RbHfSe3 (space group C2/m) | hybrid DFT (HSE06) | calculated smallest valence-to-conduction band separation at the same k-point: 0.85 eV | calculated E_g^SOC: 0.77 eV | calculated spin-orbit-corrected direct band-gap energy: 0.84 eV
LaRh5P2 (space group Immm) | DFT (r2SCAN) | interband contribution to ε_2 at 3 eV: 15 | interband contribution to ε_2 at 5 eV: 7.7
amorphous Sn56In44 oxide | r2SCAN+rVV10 (remark: a learned potential made the glass) | dens.: 6.72 g/cm3
FeIr (space group Pm-3m, cubic) | DFT (r2SCAN) | interband contribution to ε_2 at 3 eV: 27 | interband contribution to ε_2 at 5 eV: 7.7
SrCaCoF7 (space group Pnma, orthorhombic) | r2SCAN+U | slope of E_g versus pressure: -2.8 meV/GPa | calculated hydrostatic deformation potential of the gap (dE_g/dlnV): 0.19 eV | calculated volume deformation potential of the minimum direct band gap: 0.20 eV | volume dependence of the magnetic moment, ∂ln m/∂ln V: 0.01 | hydrostatic bulk modulus: 67.5 GPa
Rb3K2NaBr6 (space group C2/m, monoclinic) | r2SCAN+rVV10 | m_h* at 8° from [101]: 3.2 m_e | hole mass transverse to that direction: 3.4 m_e
Y3Ni6Ge2 (space group Im-3m) | DFT (r2SCAN) (remark: metallic, and in good metals electrons carry most of the heat) | bulk/shear modulus ratio: 1.79 | longitudinal wave speed c_L: 5.36 km s⁻¹ | transverse elastic wave velocity v_t: 3.04 km s⁻¹ | average elastic wave velocity v_m: 3.38 km s⁻¹ | Debye temperature θ_D: 403 K | minimum lattice contribution to the thermal conductivity: 1.0 W/(m·K)
α-cristobalite germania, N at the O position (N(O)) | hybrid DFT (HSE06) | E(1+/0) - E_VBM: 1.23 eV | E_CBM - E(1+/0): 4.22 eV | E(0/1−) - E_VBM: 3.50 eV | E_CBM - E(0/1−): 1.95 eV
Ge3Se4 (space group C2/m, monoclinic) | DFT (PBEsol) | heat of formation: -0.2 eV per atom
Na2MgF4 (space group Pbam, orthorhombic) | DFT (r2SCAN) | avg. Bader vol. (Na): 8.0 Å3 | avg. Bader vol. (Mg): 4.5 Å3 | avg. Bader vol. (F): 15.3 Å3
RhBO3 (space group R-3c) | DFT (r2SCAN) | energy offset between the first and second valence bands: 0.00 eV
Ti6SnN (space group R-3m, rhombohedral) | DFT (r2SCAN) | Drude plasma frequency: 2.31 eV | Fermi velocity v_F (rms): 2.68 ×10⁵ m/s | ρλ: 26.3 ×10⁻¹⁶ Ω m² | lowest Drude plasma frequency: 2.01 eV | max. plasma freq.: 2.81 eV | product of bulk resistivity and mean free path (ρ_0λ) along the optimal axis: 18.1 ×10⁻¹⁶ Ω m²
wurtzite cadmium sulphide, -2.25% uniaxial strain along [1-100] | hybrid DFT (HSE06) | volume per atom: 25 A^3/atom [expt.: unstrained CdS (P63mc): volume = 25.12 Å³/atom (diffraction)]
ScLaNi4 (space group F-43m, cubic) | DFT (r2SCAN) | density of states within about 0.2 eV of the Fermi energy: 0.482 states/eV per atom | orientationally averaged unscreened plasma frequency: 2.570 eV | ρ_0λ averaged over transport directions: 26.44 10⁻¹⁶ Ω m²
monolayer PdS2 stacked on monolayer MoTe2 | r2SCAN+rVV10 | areal binding energy: 16.69 meV/Å^2 | interlayer distance: 3.469 Å | interface dipole: 0.046 eV
CaCu2As2 (space group I4/mmm, tetragonal) | DFT (r2SCAN) | Drude plasma frequency: 3.95 eV | Fermi velocity v_F (rms): 5.55 ×10⁵ m/s | ρλ: 18.8 ×10⁻¹⁶ Ω m² | lowest Drude plasma frequency: 3.80 eV | max. plasma freq.: 4.03 eV | product of bulk resistivity and mean free path (ρ_0λ) along the optimal axis: 18.6 ×10⁻¹⁶ Ω m²
GdTa3O9 (space group P21/m, monoclinic), (10-2) facet, terminated by 2 O, with 2 O and O beneath, from the bulk band edges | hybrid DFT (HSE06) | surface electron affinity (EA): 3.8 eV
Sr3LaRuZnO8 (space group Amm2, orthorhombic), +0.8% biaxial strain in the (100) plane | MACE-MPA-0+D3(BJ) (machine-learned potential) | ΔE vs. the undeformed cell: 1.060 meV/atom | mean in-plane normal stress in the tension-positive convention: 1.496 GPa
SnAu (space group Pm-3m, cubic), (110) facet, 12.3 Å film | DFT (PBEsol) | surface energy γ: 0.5 J/m^2
Ru2SbAs3 (space group Pm, monoclinic), at 600 K | DFT (r2SCAN) | phonon thermal conductivity along the a axis: 9.7 W/(m·K) | lattice thermal conductivity along the b axis: 12 W/(m·K) | lattice part of the thermal conductivity along c: 9.4 W/(m·K)
GaAl4B3N8 (space group P3m1, trigonal) | DFT (r2SCAN) | hole effective mass (harmonic mean over directions): 0.533 m_e
RbIn2NpI6 (space group R3) | hybrid DFT (HSE06) | calculated energy gap: 2.8 eV
Y2Cu4AlGe3 (space group P-4m2, tetragonal) | DFT (r2SCAN) | Y 4d contribution to N(E_F) in states per eV per Y atom: 0.48 | Cu 3d contribution to N(E_F) in states per eV per Cu atom: 0.11 | Al 3p contribution to N(E_F) in states per eV per Al atom: 0.25 | Ge 4s contribution to N(E_F) in states per eV per Ge atom: 0.022 | Ge 4p contribution to N(E_F) in states per eV per Ge atom: 0.33
SrAuO2 (space group C2/m, monoclinic), at 600 K | DFT (r2SCAN) | cubic anharmonic force as a percentage of the harmonic force at classical thermal displacements: 26 | % of heat-carrying phonon scattering from 4ph processes: 15 | coherences' conductivity κ_C as a percentage of total lattice thermal conductivity: 8
CaBi2HfO6 (space group R3, rhombohedral) | DFT (r2SCAN) | nearest-neighbour Hf–O distance: 2.04 Å | nearest-neighbour Bi–O distance: 2.22 Å | nearest-neighbour Ca–O distance: 2.27 Å
RbNaMgTe2 (space group I-4m2, tetragonal) | r2SCAN+rVV10 shifted to the HSE06 gap | threshold energy for direct absorption of 1 per micrometer: 2.84 eV | calculated onset energy in excess of the band gap E_g: 0.21 eV | threshold energy for direct absorption of 10 per micrometer: 3.70 eV | linear absorption coefficient (direct transitions, 589 nm): 0.00 per μm | limiting efficiency of a 0.5-micrometre-thick solar cell based on the direct absorption spectrum: 6.2 %
Ca5Au4In (space group P4/mmm, tetragonal) | DFT (r2SCAN) | heat of formation: -0.8 eV per atom
Bi3In5S12 (space group C2/m), neutral Bi vacancy, site 4i at 0.45 0 0.29, Bi-rich | DFT (r2SCAN) | unrelaxed defect formation energy: 4.67 eV | ΔM_tot: 1 Bohr magnetons
Zr3Ni8In (space group R3m, rhombohedral) | DFT (r2SCAN) | saturation magnetic polarisation J_s: 0.039 T | electron spin polarisation at ε_F: 4 %
Mo5Ru3Al2 (space group P4/mmm, tetragonal) | DFT (r2SCAN) | mass per unit volume: 9.52 g/cm3 | signed distance to the hull of all other phases (positive above): 53 meV/atom | energy of cohesion: 5.71 eV per atom | D(E_F): 0.41 per eV per atom
BaAu2 (space group P6/mmm, hexagonal), electrons in the conduction band | HSE06+SOC | thermoelectric power at 900 K and a carrier density of 1e+18 cm⁻³: -16 μV K⁻¹ | thermoelectric power at 900 K and a carrier density of 1e+19 cm⁻³: -16 μV K⁻¹ | thermoelectric power at 900 K and a carrier density of 1e+20 cm⁻³: -16 μV K⁻¹ | thermoelectric power at 900 K and a carrier density of 1e+21 cm⁻³: -16 μV K⁻¹
BeIr/ZrO2 interface | DFT (r2SCAN) (remark: a learned potential made the glass; this method failed a lab check: effective work function on HfO₂) | metal gate effective work function: 4.269 eV